Computed values

Experimentally, CsMnF4 (P4/n) has an ordered moment of 4 μB (for Mn, 2.2 K, neutron powder diffraction). CsMnF4 (space group P-62m) was studied in r²SCAN+U, where its maximum local magnetic moment equals 3.26 Bohr magnetons, its net magnetization equals 0.00 T and its E(lowest non-FM order) − E(FM) equals -34 meV per magnetic atom.

Within DFT-r2SCAN, GdMg₈Cu (space group #12) (remark: the magnetic order is undecided) is found to have a maximum local magnetic moment of 7.20 Bohr magnetons, a net magnetization of 0.40 T, a magnitude of the spin polarization at the Fermi level of 7 % and an E(lowest non-FM order) − E(FM) of 1 meV per magnetic atom.

Within r²SCAN+U, Na₃Cr₄O₁₂ (space group #146) is found to have a maximum local magnetic moment of 2.28 Bohr magnetons, a net magnetization of 0.14 T and an E(lowest non-FM order) − E(FM) of 1 meV per magnetic atom.

Within DFT-r2SCAN, LiCuFeS₂ (space group #11) is found to have a maximum local magnetic moment of 3.05 Bohr magnetons, a net magnetization of 0.00 T and an E(lowest non-FM order) − E(FM) of -26 meV per magnetic atom.